Computed values

Formula, Symmetry, experimental value, Method, Result
LuNi₂B₂C, #139, "C33 = 306.8 GPa (77 K, ultrasonic phase method), C44 = 59.7 GPa (77 K, ultrasonic phase method), C66 = 157.1 GPa (77 K, ultrasonic phase method)", PBE+D3, elastic constant C33 325 GPa; elastic constant C44 58.6 GPa; elastic constant C66 154 GPa
CaInGe, #194, -, PBEsol, elastic constant C33 49.96 GPa; elastic constant C44 36.27 GPa; ν (Hill average) 0.261
Zr₅Ti₄Ir₄, #87, -, PBEsol, elastic constant C33 212.5 GPa; elastic constant C44 57.38 GPa; ν (Hill average) 0.377; polycrystalline longitudinal sound velocity 4.667 km/s; transverse sound velocity v_t of the polycrystalline aggregate 2.071 km/s; Debye temperature derived from elastic moduli 264.1 K
ZrNiGe₂, #129, -, PBEsol, elastic constant C33 191.7 GPa; elastic constant C44 100.1 GPa; ν (Hill average) 0.255; polycrystalline longitudinal sound velocity 5.547 km/s; transverse sound velocity v_t of the polycrystalline aggregate 3.179 km/s; Debye temperature derived from elastic moduli 419.3 K
Au₅PbGe, #123, -, PBEsol, elastic constant C33 141.2 GPa; elastic constant C44 6.23 GPa; ν (Hill average) 0.465; polycrystalline longitudinal sound velocity 2.796 km/s; Debye temperature derived from elastic moduli 90.49 K
Mg₁₀Si₃O₁₄(OH)₄, #34, -, HSEsol, elastic constant C33 298 GPa; elastic constant C44 94.7 GPa; elastic constant C66 94.5 GPa
kieserite-type FeSO₄·H₂O, -, -, vdW-DF-cx, elastic constant C33 69.2 GPa; elastic constant C44 25.8 GPa; elastic constant C66 26.1 GPa
alpha-Sn, #227, "C44 = 36.2 GPa (gray tin, 300 K)", HSE06+D3, elastic constant C33 75.5 GPa; elastic constant C44 36.6 GPa; elastic constant C66 36.6 GPa
Li₂PbGeCl₆, #146, -, r2SCAN, elastic constant C33 22.34 GPa; elastic constant C44 6.83 GPa; ν (Hill average) 0.295; polycrystalline longitudinal sound velocity 2.679 km/s; transverse sound velocity v_t of the polycrystalline aggregate 1.444 km/s; Debye temperature derived from elastic moduli 165.0 K
CsRb₂ReO₄, #121, -, PBEsol, elastic constant C33 30.07 GPa; elastic constant C44 9.25 GPa; ν (Hill average) 0.322; polycrystalline longitudinal sound velocity 2.971 km/s; transverse sound velocity v_t of the polycrystalline aggregate 1.522 km/s; Debye temperature derived from elastic moduli 182.7 K
otavite (CdCO3), R-3c, -, rVV10, elastic constant C33 98.2 GPa; elastic constant C44 34.4 GPa; elastic constant C66 43.4 GPa